First-principles data

r²SCAN run on C54 TiSi2 in Fddd, +2.4% uniaxial strain along [100] finished: unit cell dimension a = 4.891 Å, lattice parameter b = 8.222 Å, c-axis lattice parameter = 8.482 Å, density ρ = 4.052 g cm⁻³, mean distance to the closest neighbouring atom = 2.534 Å, shortest center-to-vertex distance in the Si coordination polyhedron = 2.527 Å; vs experiment: TiSi2 (Fddd): a = 4.8, b = 8.27, c = 8.55 Å (quoted from Rosenkranz and Frommeyer, on the paper's own axes); unstrained TiSi2 (Fddd): density 4.043 g/cm³
vdW-DF3-opt1 run on Ag2TiCl6 in R-3 (remark: doubtful) finished: conduction-band effective mass = 1.70 m_e